First-principles data

* LaNi4Sn [Cmmm]: r2SCAN bulk modulus K 132 GPa
* Sr2PtCu3Ga4 [P-4m2]: r2SCAN electric field gradient (EFG) Vzz at strontium nuclei -0.30 ×10²¹ V/m², η of the EFG at Sr 0.54, magnitude of the Sr quadrupole coupling constant 2.22 MHz, highest NQR transition frequency for Sr 0.362 MHz
* NdSeF [P4/nmm]: r2SCAN in-plane (ab) electron effective mass 0.30 m_e, effective electron mass in the c direction 1.0 m_e
* rock-salt manganese monoselenide: r2SCAN bulk modulus K 72 GPa
* CuAlSi2As4 [I-4]: r²SCAN with spin-orbit coupling r²SCAN valence-band split-off gap Δso 0.183 eV, VBM spin splitting (r2SCAN) 0.000 meV, linear spin-splitting coefficient at the valence band maximum (r2SCAN) 0.13 eV Å, Rashba contribution to the spin texture at the valence band edge (r2SCAN) 0.00 %, fraction of the valence-band-edge spin texture along a single axis (r2SCAN) 50 %
* FeBe2Al4 [Cmcm]: r2SCAN crystal density 3.35 g/cm3, energy above the lowest-energy combination of other phases 105 meV atom⁻¹, cohesive energy (E_coh) 3.86 eV atom⁻¹, DOS at the Fermi level 0.27 per eV per atom
* SrCd2As2 [P-3m1]: r²SCAN+rVV10 electric field gradient (EFG) Vzz at strontium nuclei 0.33 ×10²¹ V/m², η of the EFG at Sr 0.00, magnitude of the Sr quadrupole coupling constant 2.46 MHz, highest NQR transition frequency for Sr 0.410 MHz, electric field gradient (EFG) Vzz at cadmium nuclei 1.94 ×10²¹ V/m², η of the EFG at Cd 0.00
* C8H9CoNO6(010) surface [P-1], H termination above H, O and H, from the bulk band edges: r²SCAN+rVV10 surface ionization energy 4.7 eV
* Ba2AgTaO5 [Cmcm]: r2SCAN mean atomic volume 16 Å^3/atom
* ZnGaAsS [R3m]: r2SCAN powder SHG coefficient 26.5 pm/V, largest nonlinear optical coefficient d with fundamental and second harmonic polarised in the same direction 40.9 pm/V, Miller's delta 0.079 pm/V
* CaZr(AsO4)2 [I-4m2]: r2SCAN net magnetic moment μ 0.0 μB/atom
* C2H10N2Nd2O16S4 [P-1]: r²SCAN+rVV10 and r²SCAN Fröhlich polaron constant α of conduction electrons 8.49, hole Fröhlich coupling constant 13.6, mean polar LO phonon energy 52 meV
* Sr3NiInO6 [C2/c]: r²SCAN+U per-atom electron population of the occupied O(2p) states 5.2, DOS-weighted average of E − E_VBM over occupied O 2p states -2.26 eV
* fcc Pb(111)/rhombohedral Bi2Se3(0001) interface: r²SCAN+rVV10 (remark: this method failed a lab check: work of separation) work of separation (WoS) 0.458 J/m²
* YPd6Cu [P4/mmm]: r2SCAN electric field gradient (EFG) Vzz at yttrium nuclei -0.96 ×10²¹ V/m², η of the EFG at Y 0.00, electric field gradient (EFG) Vzz at copper nuclei -0.61 ×10²¹ V/m², η of the EFG at Cu 0.00, magnitude of the Cu quadrupole coupling constant 3.22 MHz, highest NQR transition frequency for Cu 1.61 MHz
* Rb3OsO5 [Cmcm]: r²SCAN shifted to the HSE06 gap long-wavelength index of refraction 1.92, electronic part of the relative permittivity (εel) 3.69, 589 nm refractive index 1.96, long-wavelength refractive-index anisotropy 0.220, birefringence (λ = 589 nm) 0.386, direct absorption onset at α = 1 μm⁻¹ 1.55 eV
* Mn4P6ON12 [I-43m]: r2SCAN net magnetic moment μ 0.0 μB/atom
* MgZn3S4 [P-43m]: GW (G0W0@HSE06) calculated lowest direct bandgap 4.142 eV; vs experiment: Zn0.75Mg0.25S (alloy, P63mc): band gap = 3.95 eV (film, 300 K, optical transmission)
* LaYCo2Ge2Si4 [Amm2]: PBEsol elastic Debye temperature θD 442.2 K
* K4Hf5O12 [P-3m1]: r2SCAN net magnetic moment μ 0.0 μB/atom
* Y5CoZn4 [P4/mmm]: r2SCAN elastic stiffness C11 106 GPa, elastic stiffness C12 46.0 GPa, elastic stiffness C13 49.3 GPa, elastic stiffness C33 102 GPa, elastic stiffness C44 48.3 GPa, elastic stiffness C66 47.3 GPa
* Fe2CoPdPt4 [P4mm]: r2SCAN N(EF) with SOC 0.74 per eV per atom
* Ti3MnRh2Al3 [P-62m]: r2SCAN elastic stiffness C11 292 GPa, elastic stiffness C12 139 GPa, elastic stiffness C13 96.9 GPa, elastic stiffness C33 269 GPa, elastic stiffness C44 60.3 GPa
* HfVSb [I4/mmm]: PBEsol+DMFT largest long-lived d-shell local moment in the paramagnetic state 0.253 μ_B, largest instantaneous d-shell magnetic moment 1.848 μ_B, quasiparticle mass enhancement 1.229